According to PBEsol+DMFT at 600 K, paramagnetic, 6H-SrMnO₃ has a maximum DMFT instantaneous local moment √⟨m_z²⟩ of 3.12 Bohr magnetons, a maximum persistent local magnetic moment along one axis in the paramagnetic state (DMFT) of 2.91 Bohr magnetons and a DMFT bandgap E_g in the PM phase of 1.8 eV. Experiment gives SrMnO3 (4H hexagonal perovskite, P63/mmc) a band gap of 2.5 eV (film, UV-Vis transmission).
At the r2SCAN+DMFT at 600 K, paramagnetic level, NaGdCu₂F₈ [I422, no. 97] shows a maximum DMFT instantaneous local moment √⟨m_z²⟩ of 0.97 Bohr magnetons and a maximum persistent local magnetic moment along one axis in the paramagnetic state (DMFT) of 0.94 Bohr magnetons.
At the PBEsol+DMFT at 600 K, paramagnetic level, SrNi(SeO₄)₂ [R-3, no. 148] shows a maximum DMFT instantaneous local moment √⟨m_z²⟩ of 1.91 Bohr magnetons, a maximum persistent local magnetic moment along one axis in the paramagnetic state (DMFT) of 1.90 Bohr magnetons and a DMFT band gap in the paramagnetic phase of 3.8 eV.
According to r2SCAN+DMFT at 600 K, paramagnetic, alpha-CoV₂O₆ [C2/m, no. 12] has a maximum DMFT instantaneous local moment √⟨m_z²⟩ of 2.86 Bohr magnetons, a maximum persistent local magnetic moment along one axis in the paramagnetic state (DMFT) of 2.82 Bohr magnetons and a DMFT band gap in the paramagnetic phase of 2.5 eV.